Calculated properties

| Formula | Symmetry | Case | Method | Remark | Result | measured |
|---|---|---|---|---|---|---|
| Sn in place of Ge or Si at the interface of C49-TiSi2(010) on Si0.5Ge0.5(001) | - | 1.62×10¹⁴ per cm² | r²SCAN | an idealized interface; this method failed its lab check | interface segregation energy with respect to a bulk-like site in Si0.5Ge0.5 -0.34 eV; dopant segregation energy, C49-TiSi2 bulk to interface -1.40 eV; ΔE_part = E_bulk(C49-TiSi2) − E_bulk(Si0.5Ge0.5) 1.07 eV; ΔφBn, doped minus clean interface 0.07 eV | - |
| tetragonal AgLaF4 | P4/mmm, #123 | - | PET-MAD-S 1.6 (machine-learned potential) | - | average volume per atom 15.8 Å³ per atom | - |
| monoclinic ordered In0.6Al0.3Ga0.1P | Pm, #6 | -3% equibiaxial strain in (100) | PBEsol | - | directionally averaged hole effective mass (harmonic mean) 0.227 m_0; strain energy per atom 20.56 meV atom⁻¹; mean in-plane stress σ∥ (positive = tensile) -4.788 GPa | - |
| rhombohedral GaSc3K4O8 | R-3m, #166 | - | r²SCAN | - | energy separation between the two highest valence bands 0.00 eV | - |
| SrCa2SnN | P4/mmm | - | r2SCAN+rVV10 | - | average partial charge on strontium by Bader partitioning 1.32 e; average partial charge on calcium by Bader partitioning 1.37 e; average partial charge on tin by Bader partitioning -2.06 e; average partial charge on nitrogen by Bader partitioning -2.00 e | - |
| D022 Pt3V | - | - | r²SCAN | - | magnetization M 0.26 μ_B/atom | saturation moment per atom 0.025 μB (4.2 K, high-field magnetization to 150 kOe) |
| MgUB2O7 | Pbcm | - | r²SCAN | - | energy separation between the two highest valence bands 0.03 eV | - |
| monoclinic EuAu2S4O16 | C2/m, #12 | - | r²SCAN | - | Vzz at the S nucleus 3.14 ×10²¹ V/m²; S quadrupolar asymmetry parameter ηQ 0.93; S quadrupolar coupling magnitude 5.28 MHz; highest zero-field quadrupole resonance frequency of the S nuclei 3.00 MHz | - |
| trigonal HgAcIO6 | P312, #149 | - | r²SCAN | - | average volume per atom 15.7 Å³ per atom | - |
| Zr6IrN4 | Cmcm | - | r²SCAN | - | width of the hyperbolic frequency range 0.00 eV; ⟨ε2^inter⟩ (800–2500 nm) 40 | - |
| Ti3NbPd | C2/m | - | r²SCAN | - | interband ε2 at 0.5 eV 101; interband ε2 at 0.75 eV 79; interband ε2 at 1 eV 56; interband ε2 at 1.25 eV 45; interband ε2 at 1.5 eV 29; interband ε2 at 2 eV 19 | - |
| LaGd2Mg3Pd2Au | Amm2 | - | r²SCAN | - | Gd quadrupolar coupling magnitude 133 MHz; highest zero-field quadrupole resonance frequency of the Gd nuclei 68.4 MHz; Vzz at the Pd nucleus 9.97 ×10²¹ V/m²; Pd quadrupolar asymmetry parameter ηQ 0.67; Pd quadrupolar coupling magnitude 159 MHz; highest zero-field quadrupole resonance frequency of the Pd nuclei 44.5 MHz | - |
| monoclinic Ho3NdS6 | P21/m, #11 | - | r²SCAN | - | shear modulus of elasticity 37.5 GPa; Young's modulus 97.1 GPa; transverse contraction ratio 0.29; theoretical density 5.90 g/cm³; inverse volume compressibility 78.5 GPa; Ranganathan–Ostoja-Starzewski anisotropy index 0.25 | - |
| tetragonal Tc2WO6 | P42/mnm, #136 | ISPIN = 1 | r2SCAN+U | - | shear modulus of elasticity 137 GPa; Young's modulus 357 GPa | - |
| triclinic Ag4ScY | P-1, #2 | - | PBEsol | - | average volume per atom 19.3 Å³ per atom | - |
| rhombohedral ordered Sr0.5Ca0.5Se0.5S0.5 | R3m, #160 | (10-17) face, terminated by half a layer of Se over Sr, from the bulk band edges | r2SCAN+rVV10 | - | valence band maximum below the vacuum level 5.37 eV | - |
| orthorhombic Ga4Cu2YCa | Amm2, #38 | - | r²SCAN | - | Ga 4p PDOS per atom integrated over occupied states 2.5; Ga 4p-band center vs. EF (occupied states) -2.98 eV | - |
| FeRuPt14 | Amm2 | - | r²SCAN | - | average partial charge on iron by Bader partitioning 1.01 e; average partial charge on ruthenium by Bader partitioning 0.41 e; average partial charge on platinum by Bader partitioning -0.10 e | - |
| a-B0.6Si0.4N1.13–3C-SiC interface | - | - | r2SCAN with hybrid band edges | a learned potential made the glass; this method failed its lab check | ΔEc (B0.6Si0.4N1.13 relative to 3C-SiC) 2.772 eV; ΔEv (3C-SiC relative to B0.6Si0.4N1.13) -0.095 eV | - |
| monoclinic CuLu2B4O10 | P21/c, #14 | - | r²SCAN | - | effective density of states at the valence band edge at 300 K 2.4e+21 cm⁻³; energy separation to the next valence band of the same spin 0.00 eV; energy separation between the spin-up and spin-down valence-band maxima 0.33 eV | - |
| orthorhombic calcium scandate | Pnma, #62 | 600 K | r²SCAN | - | median speed of heat-carrying phonons along the highest-κ direction 3.2 km s⁻¹; median heat-carrier lifetime in the most thermally conductive direction 1.0 ps | - |
| Fm-3m Au(111) on R-3m NaErS2(0001) | - | - | r2SCAN+rVV10 | - | minimum distance across the interface d_min 2.91 Å; interfacial dipole energy 2.00 eV | - |
| orthorhombic MnNa3As2 | Ibam, #72 | - | r²SCAN | - | average QTAIM atomic volume of Na 11.0 Å^3; average QTAIM atomic volume of Mn 15.0 Å^3; average QTAIM atomic volume of As 47.7 Å^3 | - |
| orthorhombic Sn3AgSr2 | Pmm2, #25 | - | r²SCAN | - | reflectivity (450 nm) 47 %; reflectivity (550 nm) 50 %; reflectivity (633 nm) 44 %; reflectivity (650 nm) 44 % | - |